Within r²SCAN, CaRu<sub>2</sub>GeAs [No. 107] is found to have an electric field gradient V<sub>zz</sub> at As of 8.05 ×10²¹ V/m², an As-site field-gradient asymmetry parameter of 0.00, a magnitude of C<sub>Q</sub>(As) of 60.5 MHz and a highest As NQR frequency of 30.3 MHz.
NiAs-type PtSb [No. 194] was studied in r²SCAN, where its volume equals 20.9 Å3/atom. As measured, it has a volume of 20.10 Å³/atom (diffraction).
Within r²SCAN, Nb<sub>2</sub>O<sub>3</sub>F<sub>3</sub> [No. 166] is found to have a calculated band gap of 0.00 eV.
C<sub>14</sub>H<sub>16</sub>O<sub>2</sub>Pd [No. 20] was studied in r2SCAN+rVV10, where its mean Bader effective charge Q<sub>B</sub> of Pd equals 0.45 e, its mean Bader effective charge Q<sub>B</sub> of H equals 0.06 e, its mean Bader effective charge Q<sub>B</sub> of C equals 0.07 e and its mean Bader effective charge Q<sub>B</sub> of O equals -1.23 e.
intermetallic Ca<sub>3</sub>Mg<sub>2</sub>Sn<sub>4</sub> [No. 12] was studied in r²SCAN, where its perceptual lightness L* equals 78, its CIE 1976 a* coordinate equals -1, its colour coordinate b* equals -1 and its chroma in the CIE L*a*b* colour space equals 1.
Within HSE06, the (10-10) surface plane of scandium hafnium nitride (Sc<sub>2</sub>Hf<sub>3</sub>N<sub>4</sub>) [No. 164] (11.0 Å thick layer) is found to have a work function Φ of 3.69 eV.
Within HSE06, the (V<sub>In</sub>–S<sub>As</sub>) defect complex in CuAu-type InGaAs<sub>2</sub> (compositionally ordered alloy) (remark: another spin is within 0.1 eV) is found to have a total magnetization for charge state q = 0 of 2 Bohr magnetons.
Within optB88-vdW, tin selenide (SnSe) [No. 44] is found to have a volume of 28.8 Å3/atom. As measured, SnSe (Fm-3m) has a volume of 27.27 Å³/atom (diffraction).
Within r²SCAN, the (Sr<sub>Hf</sub>–Sc<sub>Hf</sub>) defect complex in polar orthorhombic HfO<sub>2</sub> [No. 29] is found to have a metastable transition level ε(−1/−2) measured from the VBM of 0.77 eV and a metastable transition level ε(−2/−3) measured from the VBM of 0.79 eV.
potassium tantalum bromide (K<sub>2</sub>TaBr<sub>6</sub>) [No. 225] was studied in GGA-PBEsol, where its volume equals 30.6 Å3/atom.
rhombohedral B<sub>13</sub>C<sub>2</sub> (0001) on a cubic RuAl (111) substrate was studied in r2SCAN+rVV10, where its ideal work of separation (W<sub>sep</sub>) equals 5.34 J m-2, its shortest interfacial contact distance equals 2.02 Å and its work function of the film minus that of the substrate equals 1.00 eV.
cesium rubidium sulfide (CsRbS<sub>4</sub>) [No. 122] was studied in derived from HSE06, and from the study of self-trapping (r2SCAN+rVV10, with the carrier's self-interaction removed), with any spin-orbit correction, where its calculated bandgap with any SOC correction, minus the depth of the hole polaron level equals 1.41 eV.
russellite Bi<sub>2</sub>WO<sub>6</sub> was studied in r²SCAN, where its ε<sub>inf</sub> equals 5.68, its ionic permittivity equals 35.5, its refr. index equals 2.38, its double refraction equals 0.046, its sub-gap reflectivity R equals 0.167 and its electronic contribution to the polarizability equals 18.2 Å³ per formula unit.
Within rev-vdW-DF2, niobium tungsten selenide (Nb<sub>2</sub>WSe<sub>6</sub>) [No. 12] (remark: doubtful) is found to have a density of states N(E) averaged over approximately E<sub>F</sub> ± 0.2 eV of 0.317 states/eV per atom.
Within r²SCAN, intermetallic Ti<sub>2</sub>CuAl [No. 47] is found to have a longest Al bond length in the first coordination shell of 2.870 Å.
Within r²SCAN, intermetallic HfCoRuGa [No. 216] is found to have a shortest Co–Ga bond length of 2.65 Å, a shortest Hf–Co bond length of 2.65 Å and a shortest Hf–Ru bond length of 2.65 Å.
Within r²SCAN, Ca4PtAu [C2/c] is found to have a D(E<sub>F</sub>) of 0.52 per eV per atom.
La3Ni13B2 [P6/mmm] was studied in r²SCAN, where its G equals 68 GPa and its elastic modulus equals 178 GPa.
Within HSE06, magnesium silver titanium selenide (MgAg<sub>2</sub>TiSe<sub>4</sub>) [No. 82] is found to have a formation enthalpy of -0.85 eV/atom.
indium gallium aluminum nitride (In<sub>2</sub>GaAl<sub>3</sub>N<sub>6</sub>) [No. 156] was studied in PET-OMat-S (machine-learned potential), where its Voigt–Reuss–Hill shear modulus equals 85.29 GPa, its aggregate Young's modulus Y (VRH) equals 216.5 GPa, its elastic stiffness constant C<sub>11</sub> equals 272.6 GPa, its elastic stiffness constant C<sub>12</sub> equals 98.04 GPa, its elastic stiffness constant C<sub>13</sub> equals 88.23 GPa and its elastic stiffness constant C<sub>33</sub> equals 314.1 GPa.
MgZrF6 [R-3] was studied in a hybrid's calculation of manganese's light (HSE06 ΔSCF on r2SCAN+U's structure, scaled to measurement), where its emission energy E<sub>em</sub> of Mn²⁺ equals 2.17 eV.
The (110) surface plane of beryllium chloride (BeCl<sub>2</sub>) [No. 205] was studied in r²SCAN, where its surface ionization potential (IP) equals 7.01 eV.
Within PBEsol+DMFT, intermetallic ZrTiAu [No. 107] is found to have a largest local d moment surviving at long times in the paramagnet of 0.088 Bohr magnetons, a largest unscreened (instantaneous) d-shell local moment of 1.642 Bohr magnetons and a quasiparticle mass enhancement of 1.081.
GeAs<sub>4</sub>Te<sub>7</sub> [No. 164] was studied in r2SCAN + spin-orbit coupling (remark: The undoped crystal's own electrons and holes change the coefficient by 10 μV/K or more up to 10¹⁸ per cm³ at 300 K, up to 10¹⁹ at 600 K and up to 10²⁰ at 900 K, and the second set's often at heavier doping and lower temperature too. Those values, of which some even have their sign reversed, hang on the gap, and on giving electrons and holes the same relaxation time. r2SCAN usually makes a gap too narrow), where its relaxation-time-normalized electrical conductivity of the undoped crystal at 300 K equals 0.15 ×10¹⁸ per Ω m s.
potassium sodium gallium bromide (K<sub>2</sub>Na<sub>3</sub>GaBr<sub>6</sub>) [No. 12] was studied in HSE06, where its calculated minimum direct band gap equals 4.27 eV and its calculated E<sub>g</sub>^SOC equals 4.20 eV.
Within HSE06, CsBePO<sub>4</sub> [No. 62] is found to have an ε<sub>inf</sub> of 2.56, a refr. index of 1.60, a double refraction of 0.003, a sub-gap reflectivity R of 0.053 and an electronic contribution to the polarizability of 8.11 Å³ per formula unit.
ZrO2 [Pca21] was studied in r²SCAN, where its hull distance equals 17 meV atom⁻¹, its E<sub>coh</sub> equals 7.52 eV/atom and its ρ equals 5.99 g/cc. In the lab, ZrO2 (baddeleyite, P21/c) shows a density of 5.82 g/cm³ (mineral). In the lab, ZrO2 (phase not stated) shows a cohesive energy of 7.6 eV per atom.
Hf<sub>2</sub>VSe<sub>4</sub>Te<sub>2</sub> [No. 12] (1.5 GPa) was studied in rev-vdW-DF2, where its magnetic moment per atom equals 0.16 Bohr magnetons per atom.
Y4SbAsS2 [P2/m] was studied in r²SCAN, where its elastic tensor component C<sub>11</sub> equals 148 GPa, its elastic tensor component C<sub>12</sub> equals 42.4 GPa, its elastic tensor component C<sub>13</sub> equals 55.3 GPa, its elastic tensor component C<sub>22</sub> equals 148 GPa, its elastic tensor component C<sub>23</sub> equals 55.9 GPa and its elastic tensor component C<sub>33</sub> equals 134 GPa.
scandium copper gold carbide (Sc<sub>2</sub>CuAuC) [No. 123] was studied in r²SCAN, where its shortest Cu–C bond length equals 1.91 Å, its shortest Sc–C bond length equals 2.27 Å and its shortest Sc–Au bond length equals 2.96 Å.
The (110) surface plane of intermetallic MnFeGa [No. 107] (MnFeGa-terminated, with MnFeGa beneath) was studied in r²SCAN, where its azimuthally averaged tensile surface stress equals 1.7 N/m.
Within r2SCAN+U, silver nickel palladium fluoride (AgNiPdF<sub>6</sub>) [No. 102] is found to have an electric field gradient V<sub>zz</sub> at Ag of 17.2 ×10²¹ V/m², an Ag-site field-gradient asymmetry parameter of 0.18, an electric field gradient V<sub>zz</sub> at Ni of -3.74 ×10²¹ V/m², a Ni-site field-gradient asymmetry parameter of 0.02, a magnitude of C<sub>Q</sub>(Ni) of 14.7 MHz and a highest Ni NQR frequency of 7.33 MHz.